First-principles data

Task: estimate the an estimate of Ce³⁺'s light (r²SCAN+U ΔSCF and a learned potential's force constants) result for Rb$_{4}$SrGd$_{2}$ThO$_{8}$ (C2/m).
Answer: estimated Stokes shift of Ce³⁺ 0.35 eV and estimated width of each of Ce³⁺'s two emission bands at 300 K 251 meV

Task: estimate the an estimate of Ce³⁺'s light (PBEsol ΔSCF and a learned potential's force constants) result for GdLu$_{2}$Al$_{5}$O$_{12}$ (I4$_{1}$22).
Answer: estimated Stokes shift of Ce³⁺ 0.21 eV and estimated width of each of Ce³⁺'s two emission bands at 300 K 197 meV

Task: estimate the an estimate of Ce³⁺'s light (PBEsol ΔSCF and a learned potential's force constants) result for RbLuO$_{2}$ (R$\bar{3}$m).
Answer: estimated Stokes shift of Ce³⁺ 0.25 eV and estimated width of each of Ce³⁺'s two emission bands at 300 K 218 meV

Task: estimate the an estimate of Ce³⁺'s light (r²SCAN+U ΔSCF and a learned potential's force constants) result for Rb$_{2}$LiYI$_{6}$ (Fm$\bar{3}$m).
Answer: estimated Stokes shift of Ce³⁺ 0.08 eV and estimated width of each of Ce³⁺'s two emission bands at 300 K 108 meV

Task: estimate the an estimate of Ce³⁺'s light (r²SCAN+U ΔSCF and a learned potential's force constants) result for BaCa3Mg8N8 (P-3m1).
Answer: estimated Stokes shift of Ce³⁺ 0.24 eV and estimated width of each of Ce³⁺'s two emission bands at 300 K 204 meV